Calculated properties

crystal & space group & case & method & remark & result & lab value \\
\hline
LaCoIn$_{2}$Bi & P4/mmm & - & DFT-r2SCAN & - & lattice constant a 5.006 Å; lattice constant c 5.116 Å; density 8.244 g/cm³; mean distance to the nearest neighbour 2.721 Å; mean distance from In to its 2 nearest neighbours 2.503 Å & - \\
K$_{2}$TiN$_{2}$ & P$\bar{3}$m1 & under biaxial strain of -2.4% in the (0001) plane & DFT-r2SCAN & - & lattice constant a 3.099 Å; lattice constant c 10.64 Å; density 2.892 g/cm³; mean distance to the nearest neighbour 2.283 Å; shortest distance from K to its first shell of neighbours 2.570 Å; longest distance from K to its first shell of neighbours 2.570 Å & - \\
CdSn$_{5}$O$_{6}$ & - & 2D slab & DFT-r2SCAN & - & lattice constant a 4.136 Å; lattice constant b 10.72 Å; mean distance to the nearest neighbour 2.164 Å; height between the outermost atoms 2.373 Å & - \\
K2ZnSn2Se6 & P4/ncc & - & DFT-PBE & - & lattice constant a 8.465 Å; lattice constant c 19.877 Å & a = 8.151, c = 19.57 Å (293 K, diffraction) \\
Sb2Se2Te & R3m & P substituting for Sb (next to 3 Se and 3 Te), 1 in 14 & r2SCAN+D3(BJ) & - & lattice constant a 4.094 Å; lattice constant c 29.66 Å; mean distance from the doped site to its 6 nearest neighbours 2.957 Å; change in volume per atom -0.580 % & - \\
berndtite (tin disulfide) & P$\bar{3}$m1 & - & BLYP & it relaxed far from the starting structure & lattice constant a 3.795 Å; lattice constant c 10.719 Å & a = 3.639, c = 5.868 Å (berndtite C6) \\
IrGe$_{2}$ & C2/m & - & DFT-r2SCAN & - & lattice constant a 5.839 Å; lattice constant b 11.52 Å; lattice constant c 5.856 Å & - \\
CaZrN$_{2}$ & R$\bar{3}$m & under biaxial strain of -0.5% in the (0001) plane & DFT-r2SCAN & - & lattice constant a 3.297 Å; lattice constant c 16.86 Å; density 5.001 g/cm³; mean distance to the nearest neighbour 2.312 Å; shortest distance from Ca to its first shell of neighbours 2.489 Å; longest distance from Ca to its first shell of neighbours 2.489 Å & - \\
Cu$_{2}$B$_{2}$S$_{3}$Se & C2 & under biaxial strain of -1% in the (001) plane & DFT-r2SCAN & - & lattice constant a 10.33 Å; lattice constant b 4.963 Å; lattice constant c 5.148 Å; density 4.624 g/cm³; mean distance to the nearest neighbour 2.032 Å; shortest distance from Cu to its first shell of neighbours 2.247 Å & - \\
SrAg$_{2}$GaSn & Imm2 & - & DFT-r2SCAN & - & lattice constant a 4.411 Å; lattice constant b 4.587 Å; lattice constant c 11.62 Å; density 6.943 g/cm³; mean distance to the nearest neighbour 2.797 Å & - \\
Ti3AlC & Pm-3m & - & DFT-r2SCAN & - & lattice constant a 4.167 Å; density 4.191 g/cm³; mean distance to the nearest neighbour 2.256 Å; mean distance from Ti to its 2 nearest neighbours 2.083 Å & a = 4.156 Å (powder) \\
ZrSeS & P3m1 & - & SCAN & - & lattice constant a 3.746 Å; lattice constant c 6.176 Å & - \\
HgGaCl$_{4}$ & P$\bar{1}$ & at 4 GPa & HSE06+D3 & - & lattice constant a 6.122 Å; lattice constant b 6.057 Å; lattice constant c 8.895 Å; density 4.884 g/cm³; mean distance to the nearest neighbour 2.222 Å; shortest distance from Ga to its first shell of neighbours 2.141 Å & - \\
GaPb$_{5}$STe$_{5}$ & P1 & distant dopant pair & DFT-PBEsol & - & lattice constant a 8.857 Å; lattice constant b 8.902 Å; lattice constant c 11.86 Å; shortest distance between the two Ga atoms 5.821 Å & - \\
Ta$_{3}$W$_{3}$Mo$_{2}$ & Cmm2 & - & DFT-r2SCAN & - & lattice constant a 3.196 Å; lattice constant b 4.582 Å; lattice constant c 18.05 Å; density 16.17 g/cm³; mean distance to the nearest neighbour 2.740 Å & - \\
LaTiGe$_{3}$ & P6$_{3}$/mmc & - & DFT-r2SCAN & - & lattice constant a 6.298 Å; lattice constant c 5.946 Å & a = 6.3, c = 5.915 Å (powder X-ray diffraction) \\
cotunnite-type PbBr2 & Pnma & - & DFT-PBEsol & - & lattice constant a 7.954 Å; lattice constant c 9.613 Å & a = 8.068, b = 4.767, c = 9.466 Å (on the paper's own axes) \\
BaMgAgGe2 & I-4m2 & Sn substituting for Ge, 1 in 10 & DFT-r2SCAN & - & lattice constant a 4.609 Å; lattice constant c 11.33 Å; mean distance from the doped site to its 5 nearest neighbours 2.840 Å; change in volume per atom 1.863 % & - \\
Ba$_{2}$CuO$_{3}$ & Immm & N$_{\mathrm{O}}$ (next to 2 Cu), substituted fraction x = 1/15 & DFT-r2SCAN & - & lattice constant a 3.786 Å; lattice constant b 4.195 Å; lattice constant c 12.98 Å; mean distance from the doped site to its 2 nearest neighbours 1.979 Å; change in volume per atom 0.975 % & - \\
LiTlS & P3m1 & - & DFT-r2SCAN & - & lattice constant a 3.975 Å; lattice constant c 5.403 Å; density 5.467 g/cm³; mean distance to the nearest neighbour 2.571 Å; shortest distance from Li to its first shell of neighbours 2.389 Å; longest distance from Li to its first shell of neighbours 2.389 Å & - \\
ε-tantalum nitride & P$\bar{6}$2m & under biaxial strain of -0.8% in the (0001) plane & DFT-r2SCAN & - & lattice constant a 5.159 Å; lattice constant c 2.920 Å; density 14.43 g/cm³; mean distance to the nearest neighbour 2.072 Å; shortest distance from Ta to its first shell of neighbours 2.029 Å; longest distance from Ta to its first shell of neighbours 2.157 Å & unstrained TaN (ε, hexagonal, P-62m): a = 5.191, c = 2.906 Å, density = 14.3 g/cm³ \\
Pb$_{4}$Ga$_{4}$GeS$_{12}$ & P$\bar{4}$2$_{1}$c & - & vdW-DF-cx & - & lattice constant a 12.687 Å; lattice constant c 6.027 Å & a = 12.673, c = 6.128 Å (tetragonal) \\
InGa$_{2}$Te$_{2}$Se & Cm & under biaxial strain of +1.5% in the (001) plane & r2SCAN+D3(BJ) & - & lattice constant a 17.69 Å; lattice constant b 4.131 Å; lattice constant c 10.90 Å; density 5.202 g/cm³; mean distance to the nearest neighbour 2.569 Å; shortest distance from Se to its first shell of neighbours 2.461 Å & - \\
BaCu$_{2}$O$_{2}$ & I4$_{1}$/amd & Cs$_{\mathrm{Ba}}$, substituted fraction x = 1/6 & DFT-r2SCAN & - & lattice constant a 5.802 Å; lattice constant c 10.04 Å; mean distance from the doped site to its 6 nearest neighbours 3.086 Å; change in volume per atom 2.526 % & - \\